rutile vanadium dioxide (VO2) in P4_2/mnm
functional: PBEsol+DMFT
coefficient of the T-linear term in the electronic heat capacity: 20.895 mJ/(mol K²)

CsCl-type cobalt monosilicide (CoSi), +1% uniaxial strain along [111], other dimensions held
functional: PBEsol+DMFT
coefficient of the T-linear term in the electronic heat capacity: 6.724 mJ/(mol K²)
measured: CoSi (P213): Sommerfeld coefficient = 1 mJ/(mol K²) (at a low temperature, from the heat capacity, on a single crystal)

Zr5Rh4Co in P4/mmm
functional: PBEsol+DMFT
coefficient of the T-linear term in the electronic heat capacity: 25.19 mJ/(mol K²)

molybdenum digermanide (MoGe2) in P6_222
functional: PBEsol+DMFT
coefficient of the T-linear term in the electronic heat capacity: 1.014 mJ/(mol K²)

Rh2Mg2Sr in P4/mbm, (100) slab, 3.9 Å film
functional: PBEsol+DMFT
coefficient of the T-linear term in the electronic heat capacity: 4.090 mJ/(mol K²)

Co8Fe in I4/mmm
functional: PBEsol+DMFT
coefficient of the T-linear term in the electronic heat capacity: 105.30 mJ/(mol K²)

TaNiP in Pnma, (010) surface, 5.3 Å film
functional: PBEsol+DMFT
coefficient of the T-linear term in the electronic heat capacity: 7.476 mJ/(mol K²)

Al5Ni2Zr in I4/mmm, (100) slab, 4.0 Å film
functional: PBEsol+DMFT
coefficient of the T-linear term in the electronic heat capacity: 20.000 mJ/(mol K²)

PdAu in R-3m
functional: PBEsol+DMFT
coefficient of the T-linear term in the electronic heat capacity: 1.704 mJ/(mol K²)

W2VSe6 in P-31m
functional: PBEsol+DMFT
coefficient of the T-linear term in the electronic heat capacity: 9.117 mJ/(mol K²)

NiPtCo2Mo2 in P4/mmm
functional: PBEsol+DMFT
coefficient of the T-linear term in the electronic heat capacity: 17.904 mJ/(mol K²)

D022 TaNi3 in I4/mmm
functional: PBEsol+DMFT
coefficient of the T-linear term in the electronic heat capacity: 3.976 mJ/(mol K²)

VIr in I41/amd, on the lattice of TaIr
functional: PBEsol+DMFT
coefficient of the T-linear term in the electronic heat capacity: 8.822 mJ/(mol K²)

Ni4Pd in I4/m
functional: PBEsol+DMFT
coefficient of the T-linear term in the electronic heat capacity: 123.40 mJ/(mol K²)

Nb3N2 in R-3c, (10-11) slab, 4.3 Å film
functional: PBEsol+DMFT
coefficient of the T-linear term in the electronic heat capacity: 3.570 mJ/(mol K²)

Ni2CoFe5 in I4/mmm, -1% biaxial strain in the (001) plane
functional: PBEsol+DMFT
coefficient of the T-linear term in the electronic heat capacity: 154.64 mJ/(mol K²)